Calculated properties

## wurtzite boron phosphide (BP)
DFT (PBEsol) results
isotropically averaged linear thermal expansion coefficient (TEC) at 300 K: 2.628 10⁻⁶/K
Grüneisen parameter at 300 K: 0.634
molar heat capacity at constant pressure and 300 K: 29.42 J/(mol K)
298.15 K entropy: 20.22 J/(mol K)
lab value: BP (F-43m): heat capacity = 31.34 J/(mol K) (300 K, handbook value); BP (cubic, F-43m): standard entropy = 6.4 cal/(mol K) (298 K); BP (zincblende, F-43m): linear thermal expansion coefficient = 3.65 10⁻⁶/K

## tetragonal Pt3Ga in I4/mcm
DFT (PBEsol) results
isotropically averaged linear thermal expansion coefficient (TEC) at 300 K: 9.476 10⁻⁶/K
Grüneisen parameter at 300 K: 2.547
molar heat capacity at constant pressure and 300 K: 99.84 J/(mol K)
298.15 K entropy: 159.84 J/(mol K)

## half-Heusler LuNiSb in F-43m
PET-OMAD-S (machine-learned potential) results
isotropically averaged linear thermal expansion coefficient (TEC) at 300 K: 11.29 10⁻⁶/K
Grüneisen parameter at 300 K: 1.750
molar heat capacity at constant pressure and 300 K: 73.17 J/(mol K)
298.15 K entropy: 111.90 J/(mol K)

## rhombohedral Cd2TiSnO6 in R3
PET-OMAD-S (machine-learned potential) results
isotropically averaged linear thermal expansion coefficient (TEC) at 300 K: 9.156 10⁻⁶/K
Grüneisen parameter at 300 K: 1.461
molar heat capacity at constant pressure and 300 K: 202.9 J/(mol K)
298.15 K entropy: 220.5 J/(mol K)

## TaNb3Ru4Sb4 in P-43m
DFT (PBEsol) results
isotropically averaged linear thermal expansion coefficient (TEC) at 300 K: 5.814 10⁻⁶/K
Grüneisen parameter at 300 K: 1.622
molar heat capacity at constant pressure and 300 K: 282.1 J/(mol K)
298.15 K entropy: 369.5 J/(mol K)
birefringence Δn (ne − no): 0.000

## rock-salt lithium chloride (LiCl) in Fm-3m, at p = 2.5 GPa
DFT (PBEsol) results
isotropically averaged linear thermal expansion coefficient (TEC) at 300 K: 29.57 10⁻⁶/K
Grüneisen parameter at 300 K: 1.667
molar heat capacity at constant pressure and 300 K: 46.94 J/(mol K)
298.15 K entropy: 52.54 J/(mol K)
lab value: LiCl (Fm-3m) at ambient pressure: Grüneisen parameter = 1.54 (expansion), heat capacity = 48.03 J/(mol K) (298.15 K), standard entropy = 59.3 J/(mol K) (powder, 298.15 K, low-temperature calorimetry); LiCl (cubic, Fm-3m) at ambient pressure: linear thermal expansion coefficient = 44.76 10⁻⁶/K (X-ray lattice constants)

## B3 beryllium sulfide (BeS)
DFT (PBEsol) results
isotropically averaged linear thermal expansion coefficient (TEC) at 300 K: 5.790 10⁻⁶/K
Grüneisen parameter at 300 K: 0.800
molar heat capacity at constant pressure and 300 K: 36.14 J/(mol K)
298.15 K entropy: 30.10 J/(mol K)
lab value: heat capacity = 34 J/(mol K) (298 K), standard entropy = 8 cal/(mol K) (298 K)

## c-boron arsenide (BAs), at p = 9 GPa
DFT (PBE) results
isotropically averaged linear thermal expansion coefficient (TEC) at 300 K: 3.089 10⁻⁶/K
Grüneisen parameter at 300 K: 0.741
molar heat capacity at constant pressure and 300 K: 33.36 J/(mol K)
298.15 K entropy: 30.44 J/(mol K)
lab value: BAs (F-43m) at ambient pressure: heat capacity = 32.382 J/(mol K) (298.15 K), standard entropy = 31.5 J/(mol K) (298 K); BAs (cubic, F-43m) at ambient pressure: Grüneisen parameter = 0.82; BAs (zincblende, F-43m) at ambient pressure: linear thermal expansion coefficient = 3.6 10⁻⁶/K

## Nowotny–Juza lithium zinc phosphide (LiZnP)
DFT (PBEsol) results
isotropically averaged linear thermal expansion coefficient (TEC) at 300 K: 14.86 10⁻⁶/K
Grüneisen parameter at 300 K: 1.332
molar heat capacity at constant pressure and 300 K: 66.09 J/(mol K)
298.15 K entropy: 73.29 J/(mol K)

## rock-salt TaC in Fm-3m
DFT (PBEsol) results
isotropically averaged linear thermal expansion coefficient (TEC) at 300 K: 5.156 10⁻⁶/K
Grüneisen parameter at 300 K: 1.913
molar heat capacity at constant pressure and 300 K: 37.28 J/(mol K)
298.15 K entropy: 40.74 J/(mol K)
lab value: linear thermal expansion coefficient = 6.29 10⁻⁶/K (293 to 1373 K), heat capacity = 36.74 J/(mol K) (298.16 K), standard entropy = 10.1 cal/(mol K) (298 K)

## rock-salt barium oxide (BaO)
DFT (PBE) results
isotropically averaged linear thermal expansion coefficient (TEC) at 300 K: 17.43 10⁻⁶/K
Grüneisen parameter at 300 K: 2.050
molar heat capacity at constant pressure and 300 K: 48.72 J/(mol K)
298.15 K entropy: 75.06 J/(mol K)
lab value: linear thermal expansion coefficient = 12.8 10⁻⁶/K, Grüneisen parameter = 1.56, heat capacity = 47.3 J/(mol K) (298.15 K), standard entropy = 70.42 J/(mol K) (298 K)

## cubic ordered Zr0.25Ti0.75C in Pm-3m
PET-OMAD-S (machine-learned potential) results
isotropically averaged linear thermal expansion coefficient (TEC) at 300 K: 5.124 10⁻⁶/K
Grüneisen parameter at 300 K: 1.245
molar heat capacity at constant pressure and 300 K: 36.66 J/(mol K)
298.15 K entropy: 29.60 J/(mol K)

## LaZn in Pm-3m
DFT (PBEsol) results
isotropically averaged linear thermal expansion coefficient (TEC) at 300 K: 11.42 10⁻⁶/K
Grüneisen parameter at 300 K: 1.096
molar heat capacity at constant pressure and 300 K: 50.96 J/(mol K)
298.15 K entropy: 95.94 J/(mol K)

## tetragonal ordered Hf0.5Zr0.5SiO4 in I-4m2
PET-OMAD-S (machine-learned potential) results
isotropically averaged linear thermal expansion coefficient (TEC) at 300 K: 2.738 10⁻⁶/K
Grüneisen parameter at 300 K: 0.680
molar heat capacity at constant pressure and 300 K: 101.58 J/(mol K)
298.15 K entropy: 89.64 J/(mol K)

## chalcopyrite CuAlSe2 in I-42d
DFT (PBEsol) results
isotropically averaged linear thermal expansion coefficient (TEC) at 300 K: 6.497 10⁻⁶/K
Grüneisen parameter at 300 K: 0.794
molar heat capacity at constant pressure and 300 K: 92.20 J/(mol K)
298.15 K entropy: 134.20 J/(mol K)

## rhombohedral Zr2VB6 in R-3m
PET-OMAD-S (machine-learned potential) results
isotropically averaged linear thermal expansion coefficient (TEC) at 300 K: 5.793 10⁻⁶/K
Grüneisen parameter at 300 K: 1.462
molar heat capacity at constant pressure and 300 K: 145.17 J/(mol K)
298.15 K entropy: 108.18 J/(mol K)